Simulation summary

Formula & Space group & Case & measured & Functional & Result \\
\hline
hexagonal intermetallic ThPa3Co4Sn4 & P-62m & - & - & r2SCAN & calculated density 11.34 g cm⁻³; energy above the lowest-energy combination of other phases 72 meV atom⁻¹; energy of cohesion 5.08 eV/atom; density of states at the Fermi level 0.70 per eV per atom \\
triclinic Br2I2Nb & P-1 & - & - & r2SCAN+D4 & mean atomic volume 34 A^3/atom \\
tetragonal ytterbium thorium sulfide Yb2ThS4 & I-42d & - & - & r2SCAN & formation energy per atom -2.3 eV/atom \\
trigonal nickel copper antimonide NiCuSb2 & P-3m1 & aluminum substitutional on nickel (Al_Ni), Al doping level: 25% & - & r2SCAN & N(E) within ~0.4 eV of EF 0.393 states/eV per atom \\
tetragonal barium copper phosphide Ba5Cu42P10 & P4/mmm & wavelength: 800, thickness: 10 & - & r2SCAN, from the optical spectrum & ħω_p (Drude) 4.84 eV \\
tetragonal F5KOU & I4mm & - & - & DD-r2SCANH with spin-orbit coupling & computed bandgap energy 9.1 eV \\
L12 Ga3Sc & - & - & volume = 17.17 Å³/atom (diffraction) & PBEsol & mean atomic volume 17 A^3/atom \\
trigonal B18Ba2Ca7S36 & P-3 & - & - & r2SCAN & mean atomic volume 22 A^3/atom \\